Calculated properties

[r²SCAN] BaZn₂Sn₃ (P6/mmm): volume = 26.7 Å³/atom
[HSE06] BaSrWMoO₈ (I4̄): volume = 15.9 Å³/atom
[r²SCAN] Ag₂BeSiS₄ (I4̄): volume = 19.1 Å³/atom
[r2SCAN+rVV10] PrOBr (P4/nmm): volume = 20.7 Å³/atom; vs experiment: volume = 20.59 Å³/atom (293 K, diffraction)
[r2SCAN+U] CsIn₂PuBr₆ (P1): volume = 41.6 Å³/atom
[PET-OMAD-S (machine-learned potential)] Al₈P₇As (R3m): volume = 20.8 Å³/atom
[PBEsol] TiCu₂Al (P4/mmm): volume = 13.4 Å³/atom; vs experiment: TiCu2Al (Fm-3m): volume = 13.66 Å³/atom (diffraction)
[r2SCAN+U] Y₂MgCoO₆ (R3̄): volume = 10.7 Å³/atom